rhombohedral CaB2GeO6 (#148) / DFT-PBEsol / lowest ω_opt(Γ) (< 0 if imaginary): 182.5 cm⁻¹ / orientationally averaged electronic relative permittivity εr,∞: 3.342 / mean linear thermal expansivity at 300 K: 6.027 ppm/°C / Grüneisen parameter at 300 K: 0.898 / heat capacity Cp at 300 K: 156.6 J/(mol K) / entropy at 298.15 K: 136.5 J/(mol K)
monoclinic strontium pyroniobate (Sr2Nb2O7) (#12) / PET-OMAD-S (machine-learned potential) / lowest ω_opt(Γ) (< 0 if imaginary): 90.17 cm⁻¹ / mean linear thermal expansivity at 300 K: 3.869 ppm/°C / Grüneisen parameter at 300 K: 0.509 / heat capacity Cp at 300 K: 216.7 J/(mol K) / entropy at 298.15 K: 257.5 J/(mol K); vs measured: Sr2Nb2O7 (Cmc21): heat capacity = 216.6 J/(mol K) (298.15 K), standard entropy = 238.5 J/(mol K) (298.15 K, relaxation calorimetry)
trigonal Al3Ga3P4As2 (#156) / DFT-PBEsol / lowest ω_opt(Γ) (< 0 if imaginary): 45.26 cm⁻¹ / orientationally averaged electronic relative permittivity εr,∞: 10.07 / mean linear thermal expansivity at 300 K: 3.130 ppm/°C / Grüneisen parameter at 300 K: 0.441 / heat capacity Cp at 300 K: 261.0 J/(mol K) / entropy at 298.15 K: 328.2 J/(mol K)
orthorhombic TiTaAl2 (#65) / PET-OMAD-S (machine-learned potential) / lowest ω_opt(Γ) (< 0 if imaginary): 112.3 cm⁻¹ / mean linear thermal expansivity at 300 K: 8.049 ppm/°C / Grüneisen parameter at 300 K: 1.355 / heat capacity Cp at 300 K: 90.72 J/(mol K) / entropy at 298.15 K: 105.28 J/(mol K)